Within HSE12, CV2 (space group P-3m1) (+2% [0001] uniaxial strain) is found to have an atomic volume of 10.5 Å3/atom. As measured, unstrained CV2 (Pbcn) has a volume of 10.99 Å³/atom (diffraction). BiSbS2O6F2 (space group Pm) was studied in r²SCAN, where its atomic volume equals 16.9 Å3/atom. Within vdW-DF-cx, LaPdSi (space group P-6m2) (-1.2% [1-100] uniaxial strain) (remark: doubtful: it relaxed to a cell whose proportions differ from the given one's by over 8%) is found to have an atomic volume of 21.8 Å3/atom. Within rev-vdW-DF2, ZrSnPtS6 (space group P3m1) is found to have an atomic volume of 21.4 Å3/atom.